First-principles data

r²SCAN gives CaAlNpO6 (P-31c, No. 163) a V/N of 13.0 Å3/atom.
r²SCAN+rVV10 with HSE06 band edges gives the point defect V_Y in Y2TeSe2 (Immm, No. 71) a (3+/2+) CTL above the VBM of 0.27 eV, a (3+/2+) CTL below the CBM of 1.87 eV, a (2+/+) CTL above the VBM of 0.30 eV, a (2+/+) CTL below the CBM of 1.84 eV, a (+/2-) CTL above the VBM of 0.74 eV and a (+/2-) CTL below the CBM of 1.40 eV.
r²SCAN gives K2BaS12O12 (P2/c, No. 13) a hole band mass in a direction inclined at 6° to [001] of 5.5 m_0 and a m* of holes at 6° from the normal to (100) of 10 m_0.
r²SCAN predicts that the 99Ru Mössbauer spectrum of La5Ru (C2/m, No. 12) has a Ru isomer shift δ (vs. Ru metal) of -0.04 mm/s and a Ru Mössbauer quadrupole coupling constant e²qQ of -1.25 mm/s.
LAK gives Sc2TiC2 (C2/m, No. 12) a density of states within about 0.2 eV of the Fermi energy of 0.236 states/eV per atom.
GGA-PBEsol gives PrNi5 (P6/mmm, No. 191) a formation energy of -0.24 eV per atom. When it is measured, the formation enthalpy is -0.278 eV/atom (298 K, aluminium solution calorimetry).
r²SCAN gives La2CdSi2 (P4/mbm, No. 127) an interband ε_2 at 3 eV of 14 and an interband ε_2 at 5 eV of 7.7.
r²SCAN+rVV10 with HSE06 band edges predicts that Cl on O's site in Cs2O2 (Immm) has a no. of unpaired electrons for defect charge 0 of 1 and a no. of unpaired electrons for defect charge -1 of 0.00.
HSE gives Cu3AmS3 (P-31m, No. 162) a theoretical band gap E_g of 0.41 eV.
r²SCAN gives HfP2 (P4/nmm) an intensity reflection coefficient at 450 nm of 52 %, an intensity reflection coefficient at 550 nm of 57 %, an intensity reflection coefficient at 633 nm of 51 % and an intensity reflection coefficient at 650 nm of 50 %.
r²SCAN+rVV10 gives Li2Hf(BO3)2 (P-3) a valence-band separation E_v1 − E_v2 of 0.15 eV.
r²SCAN predicts that Pd2PtCu5 (I4/mmm, No. 139) has an average QTAIM atomic volume of Pd of 15.3 Å3, an average QTAIM atomic volume of Pt of 17.6 Å3 and an average QTAIM atomic volume of Cu of 11.0 Å3.
SOGGA gives the neutral point defect V_B in PbGaBO4 (Pnma, No. 62) (28-atom cell) a total magnetization of the cell of 3 Bohr magnetons and a largest on-site spin moment of 0.711 Bohr magnetons.
GGA-PBEsol predicts that Ti2PdAl3 (R-3m, No. 166) (on the lattice of Zr2PdAl3) has a lowest q = 0 optical phonon frequency ν_opt (minus sign if imaginary) of 95.47 1/cm.
r²SCAN gives NaLaVO4 (P4/nmm) a net spin moment of 0.00 Bohr magnetons per atom.
GGA-PBEsol gives chalcopyrite zinc germanium diarsenide (I-42d, No. 122) (-3% uniaxial strain along [100]) (remark: doubtful: the gap is so narrow that the bands may be crossed or inverted) a theoretical minimum vertical band gap of 0.111 eV. In the lab, unstrained ZnGeAs2 (I-42d) shows a band gap of 1.15 eV.